Crystal; Space group; System; Functional; Remark; Result; experiment
Ba2InO; Cmcm; -; r2SCAN+rVV10; -; "free-carrier plasma frequency 2.52 eV; rms electron group velocity at E_F 4.69 ×10⁵ m/s; ρ_0λ product 41.4 ×10⁻¹⁶ Ω m²; smallest principal plasma frequency 0.85 eV; Drude plasma energy (maximum over directions) 4.01 eV; ρλ product along the best axis 17.9 ×10⁻¹⁶ Ω m²"; -
Nb4InB2S; P-6m2, hexagonal; -; r²SCAN; -; "imaginary part of the interband dielectric function at 0.5 eV 30; imaginary part of the interband dielectric function at 0.75 eV 25; imaginary part of the interband dielectric function at 1 eV 34; imaginary part of the interband dielectric function at 1.25 eV 28; imaginary part of the interband dielectric function at 1.5 eV 24; imaginary part of the interband dielectric function at 2 eV 19"; -
C16H16FNO3; P21, monoclinic; -; r2SCAN+rVV10; -; V/N 9.2 Å³/atom; -
rutile IrO2(100)/fcc Cu(111) interface, fit 2; -; -; r2SCAN+rVV10; -; "W_sep 2.54 J m⁻²; shortest distance across the interface 1.93 angstrom; ΔΦ (IrO2 relative to Cu) 1.19 eV"; -
Co2NiSi; I-4m2, tetragonal; -; r²SCAN; -; formation enthalpy -0.24 eV atom⁻¹; -
CaRh4In6; I-42m, tetragonal; -; r²SCAN; -; worst-axis resistivity scaling figure of merit ρ_0 × λ 23.9 ×10⁻¹⁶ Ω m²; -
tetragonal Mn2Sb; P4/nmm; -; r²SCAN; -; formation enthalpy -0.17 eV atom⁻¹; formation enthalpy = -27.6 kJ/mol (powder, 298 K, high-temperature direct synthesis calorimetry)
ordered ZnTe0.25Se0.75; R3m, rhombohedral; Se-site F (F_Se), Wyckoff site 3a, (x, y, z) = (0, 0, 0.56), atomic chemical potentials minimizing the defect formation energy; r2SCAN+rVV10 with HSE06 band edges; -; formation energy for E_F in the middle of the band gap 1.62 eV; -
ordered Mg0.5Hg0.5SiP2; I-4, tetragonal; H interstitial (H_i), in the growth limit that most favours this defect; r2SCAN with HSE06 band edges; -; "formation energy in the +1 charge state with the Fermi level at the valence band maximum 0.23 eV; formation energy in the 0 charge state with the Fermi level at the valence band maximum 2.38 eV; formation energy in the -1 charge state with the Fermi level at the valence band maximum 3.32 eV"; -
zinc telluride; -; -; r2SCAN+rVV10; -; mass-specific heat capacity at room temperature 0.251 kJ/(kg K); -
Bi3InO7; C2221, orthorhombic; -; r²SCAN; -; electron band mass 1.50 m_0; -
K3Tb(PO4)2; P21/m, monoclinic; -; HSE06; 4f levels left out; calculated electronic band gap 6.98 eV; -
Li4ZnCl6; Cc, monoclinic; -; r²SCAN; -; "E above hull 41 meV/atom; cohesive energy E_c 3.26 eV atom⁻¹; crystal density 2.11 g/cm3"; -
Ca4NiAu; C2/c; -; r²SCAN; -; density of states at the Fermi level with spin-orbit coupling 0.58 per eV per atom; -
GaPSe4; P-42c; -; HSE06+D3; -; lowest Γ-point phonon frequency excluding acoustic modes (imaginary reported as negative) 36.92 cm-1; -
Sc4Co2CuZn; R-3m, rhombohedral; -; r²SCAN; -; "average QTAIM atomic volume of Sc 11.4 Å3; average QTAIM atomic volume of Co 22.4 Å3; average QTAIM atomic volume of Cu 21.5 Å3; average QTAIM atomic volume of Zn 21.7 Å3"; -